DFT results

Task: estimate the DFT (PBE) result for LiMnTe2 (I-42d).
Answer: ρ 4.33 g cm⁻³, cohesive energy per atom 2.94 eV atom⁻¹ and DOS at the Fermi level 0.41 per eV per atom

Q: What does DFT (PBE) give for 2H-strontium nickelate?
A: The ρ is 5.25 g cm⁻³, the energy above the convex hull of competing phases is -61 meV per atom and the cohesive energy per atom is 4.82 eV atom⁻¹.

Q: What does r²SCAN+rVV10 give for Lu4FeI4 (Ibam)?
A: The ρ is 6.90 g cm⁻³, the energy above the convex hull of competing phases is 8 meV per atom and the cohesive energy per atom is 4.16 eV atom⁻¹.

Experiment gives unstrained SiC (β, face-centered cubic, F-43m) a density of 3.22 g/cm³ (X-ray density).
Task: estimate the DFT (PBEsol) result for beta-silicon carbide (+2% uniaxial strain along [110]).
Answer: ρ 3.161 g cm⁻³, average nearest-neighbor distance 1.891 Å, shortest Si–neighbor distance in the first coordination shell 1.891 Å, distance from silicon to the furthest atom in its first coordination sphere 1.906 Å and average Poisson strain -0.326 %

When ScAs (Fm-3m) is measured, a = 5.464 Å (rock salt (NaCl-type), 300 K, powder XRD).
Q: What does DFT (PBEsol) give for rock-salt scandium arsenide (Fm-3m)?
A: The ρ is 5.027 g cm⁻³, the average nearest-neighbor distance is 2.705 Å, the lattice constant a is 5.411 Å and the average distance from the Sc site to its 6 nearest neighbors is 2.705 Å.

Task: estimate the r²SCAN+U result for Rb6Ni5Mn6O23 (P1).
Answer: ρ 4.66 g cm⁻³ and energy above the convex hull of competing phases 38 meV per atom

Task: estimate the DFT (r2SCAN) result for FeCoAl (Cmmm).
Answer: ρ 6.66 g cm⁻³, energy above the convex hull of competing phases 74 meV per atom, cohesive energy per atom 4.63 eV atom⁻¹ and DOS at the Fermi level 0.47 per eV per atom

Q: What does DFT (PBE) give for GdNi2Ge2 (I4/mmm)?
A: The ρ is 8.44 g cm⁻³, the cohesive energy per atom is 4.82 eV atom⁻¹ and the DOS at the Fermi level is 0.72 per eV per atom.

Task: estimate the r²SCAN+rVV10 result for FeRuF6 (R-3).
Answer: ρ 4.69 g cm⁻³, energy above the convex hull of competing phases 16 meV per atom and cohesive energy per atom 4.36 eV atom⁻¹

Q: What does DFT (r2SCAN) give for LaFeNi8Ga4 (I4/mcm)?
A: The ρ is 8.37 g cm⁻³, the energy above the convex hull of competing phases is -8 meV per atom, the cohesive energy per atom is 4.47 eV atom⁻¹ and the DOS at the Fermi level is 0.63 per eV per atom.

Task: estimate the DFT (r2SCAN) result for YNi3 (R-3m).
Answer: ρ 7.79 g cm⁻³, energy above the convex hull of competing phases -3 meV per atom, cohesive energy per atom 4.87 eV atom⁻¹ and DOS at the Fermi level 0.72 per eV per atom

Task: estimate the DFT (PBEsol) result for BeWO4 (F-43m).
Answer: ρ 3.546 g cm⁻³, average nearest-neighbor distance 1.642 Å, lattice constant a 7.836 Å and average distance from the W site to its 4 nearest neighbors 1.778 Å

Q: What does r²SCAN+D4 give for PClF2 (P-1)?
A: The ρ is 1.95 g cm⁻³ and the energy above the convex hull of competing phases is 51 meV per atom.

Task: estimate the r²SCAN+rVV10 result for Na3YCl6 (R-3).
Answer: ρ 2.38 g cm⁻³, energy above the convex hull of competing phases 15 meV per atom and cohesive energy per atom 3.92 eV atom⁻¹

Q: What does DFT (r2SCAN) give for LiSnSb (P4/nmm)?
A: The ρ is 5.65 g cm⁻³, the cohesive energy per atom is 2.74 eV atom⁻¹ and the DOS at the Fermi level is 0.036 per eV per atom.

Q: What does DFT (PBEsol) give for LiHf2Mn3P3 (Amm2)?
A: The ρ is 8.70 g cm⁻³ and the DOS at the Fermi level is 0.62 per eV per atom.

Task: estimate the r²SCAN+rVV10 result for CaMg2P2 (P-3m1).
Answer: ρ 2.34 g cm⁻³, energy above the convex hull of competing phases -113 meV per atom and cohesive energy per atom 3.73 eV atom⁻¹

Q: What does DFT (PBEsol) give for CeAsS (P4/nmm)?
A: The ρ is 6.58 g cm⁻³ and the DOS at the Fermi level is 1.80 per eV per atom.

Experimentally, Hg3O2Cl2 (P21/c) has a density of 8.53 g/cm³ (monoclinic, black form).
Q: What does DFT (r2SCAN) give for Hg3O2Cl2 (P21/c)?
A: The ρ is 8.43 g cm⁻³, the energy above the convex hull of competing phases is 9 meV per atom and the cohesive energy per atom is 1.96 eV atom⁻¹.

Q: What does DFT (r2SCAN) give for KMoReO6 (P42/mmc) (no spin)?
A: The ρ is 6.14 g cm⁻³, the cohesive energy per atom is 5.46 eV atom⁻¹ and the DOS at the Fermi level is 0.222 per eV per atom.

Q: What does DFT (r2SCAN) give for Co7H (R-3)?
A: The ρ is 8.76 g cm⁻³, the cohesive energy per atom is 4.38 eV atom⁻¹ and the DOS at the Fermi level is 0.59 per eV per atom.

Q: What does DFT (r2SCAN) give for LuSc3Mn4Si4 (Pm)?
A: The ρ is 5.26 g cm⁻³, the energy above the convex hull of competing phases is 2 meV per atom, the cohesive energy per atom is 4.67 eV atom⁻¹ and the DOS at the Fermi level is 0.61 per eV per atom.

Q: What does DFT (r2SCAN) give for NbNiPt (P42nm) (no spin)?
A: The ρ is 13.09 g cm⁻³, the cohesive energy per atom is 6.10 eV atom⁻¹ and the DOS at the Fermi level is 0.49 per eV per atom.

Q: What does r²SCAN+rVV10 give for CoFeSe4 (P21/c)?
A: The ρ is 7.31 g cm⁻³, the energy above the convex hull of competing phases is 29 meV per atom, the cohesive energy per atom is 3.78 eV atom⁻¹ and the DOS at the Fermi level is 0.30 per eV per atom.

Q: What does r²SCAN+U give for PbCo(TeO3)2 (P21/c)?
A: The ρ is 6.90 g cm⁻³.

Measurements on PbF2 (phase not stated) find a density of 8.24 g/cm³ (293 K, one of two values) and a cohesive energy of 3.51 eV per atom (heats of formation).
Task: estimate the r²SCAN+rVV10 result for PbF2 (lead fluoride) (P42/mnm).
Answer: ρ 6.75 g cm⁻³ and cohesive energy per atom 4.09 eV atom⁻¹

Q: What does r²SCAN+rVV10 give for MnGeTe2 (P4/nmm)?
A: The ρ is 5.61 g cm⁻³, the energy above the convex hull of competing phases is 35 meV per atom and the cohesive energy per atom is 3.41 eV atom⁻¹.

Q: What does DFT (r2SCAN) give for Cs2HgAuF6 (I4/mmm)?
A: The ρ is 6.48 g cm⁻³, the energy above the convex hull of competing phases is 50 meV per atom and the cohesive energy per atom is 3.09 eV atom⁻¹.

Task: estimate the DFT (r2SCAN) result for Ag2Cu2O3 (I41/amd).
Answer: ρ 7.03 g cm⁻³, energy above the convex hull of competing phases 3 meV per atom and cohesive energy per atom 3.66 eV atom⁻¹

Q: What does DFT (r2SCAN) give for tavorite-type iron fluorosulfate (C2/c)?
A: The ρ is 3.43 g cm⁻³ and the cohesive energy per atom is 4.56 eV atom⁻¹.

Q: What does DFT (r2SCAN) give for Na4Hg3Ge (R-3m)?
A: The ρ is 7.11 g cm⁻³, the cohesive energy per atom is 1.40 eV atom⁻¹ and the DOS at the Fermi level is 0.28 per eV per atom.

Q: What does DFT (r2SCAN) give for Cs3Sb3O8 (P-3m1)?
A: The ρ is 5.12 g cm⁻³, the energy above the convex hull of competing phases is 183 meV per atom and the cohesive energy per atom is 3.82 eV atom⁻¹.